DFT results

formula, symmetry, case, functional, remark, result, experimental value
CeYSc2O6, "Pmn21, orthorhombic", -, r2SCAN, the magnetic order is undecided, largest atomic moment 0.91 μB; magnetisation 0.00 T; lead of parallel spins over the best other order 0.0 meV per magnetic atom, -
La4AsP2, "Cmc21, orthorhombic", -, r2SCAN, -, density 5.51 g/cm³; energy above competing phases 33 meV/atom; cohesive energy 5.17 eV/atom; states at Fermi level 0.59 per eV per atom, -
AgCuPt, "F-43m, cubic", -, revPBE, doubtful, mean Fermi velocity 4.405 10⁵ m/s, -
NaMgAs, "P4/nmm, tetragonal", -, PBEsol, -, volume 22.7 Å³/atom, volume = 23.26 Å³/atom (diffraction)
InTe, Fm-3m, -, r2SCAN+rVV10, -, density 6.79 g/cm³; energy above competing phases 48 meV/atom; cohesive energy 2.97 eV/atom; states at Fermi level 0.45 per eV per atom, "InTe (tetragonal, I4/mcm): density = 6.29 g/cm³"
AgBiCu2Te4, "I-42m, tetragonal", -, r2SCAN, -, net magnetic moment 0.00 μB/atom, -
PbMnF6, "R-3, rhombohedral", -, r2SCAN+U, -, volume 15.4 Å³/atom, -
TlP6Br, "Pc, monoclinic", -, LDA, -, net magnetic moment 0.00 μB/atom, -
YF3, Cmcm, -, HSE06, -, calculated band gap 9.64 eV, -
LiBeBr3, "C2/c, monoclinic", -, r2SCAN, -, electronic permittivity 3.31, -
CsC2N3, Imm2, -, HSE06, -, calculated band gap 5.35 eV, -
ordered InTe0.5Se0.5, "R3m, rhombohedral", "two-dimensional crystal, 1 layer", PBE+D3(BJ), -, cleavage energy 0.31 J/m2, -
Sr(HF)2(HF2)F, "P1, triclinic", "gap: G0W0, wavelength: 150, thickness: 500", "r2SCAN with independent particles and G0W0's gap, at 150 nm", -, "refractive index at 150 nm, if that lies below the direct gap 1.38; birefringence at 150 nm, if that lies below the direct gap 0.054", -
WSSe, "R3m, rhombohedral", "two-dimensional crystal, 1 layer", rVV10, doubtful, surface ionization energy 5.16 eV, -
antimony(III) phosphate (SbPO4), "P21/m, monoclinic", "two-dimensional crystal, 1 layer", MACE-MPA-0+D3(BJ) (machine-learned potential), -, cleavage energy 0.58 J/m2, -
Ta2NbB3S2, P3m1, no spin, r2SCAN+rVV10, -, density 8.53 g/cm³; cohesive energy 6.98 eV/atom; states at Fermi level 0.20 per eV per atom, -
Hf3Si2, "P4/mbm, tetragonal", -, r2SCAN, -, volume 17.9 Å³/atom, -
WTcCl7, C2/m, -, r2SCAN+U+rVV10, -, density 3.96 g/cm³, -
cubic aluminium phosphide, -, -, GW (G₀W₀@PBE), -, calculated band gap 2.36 eV, "band gap = 2.4 eV (cubic, 298 K)"
Cu2ZrCl6, "C2/m, monoclinic", -, r2SCAN, -, volume 25.2 Å³/atom, -
K2NiF4-type Ba2ZrO4, -, -, r2SCAN, -, volume 16.9 Å³/atom, volume = 17.16 Å³/atom (diffraction)
Ba2FeUO6, "Fm-3m, cubic", -, r2SCAN+U, -, density 7.50 g/cm³, -
HfCo3, "P-4m2, tetragonal", -, r2SCAN, -, density 11.24 g/cm³; cohesive energy 5.35 eV/atom; states at Fermi level 0.69 per eV per atom, -
LiTmCuF6, P312, -, r2SCAN, -, formation energy -3.29 eV/atom, -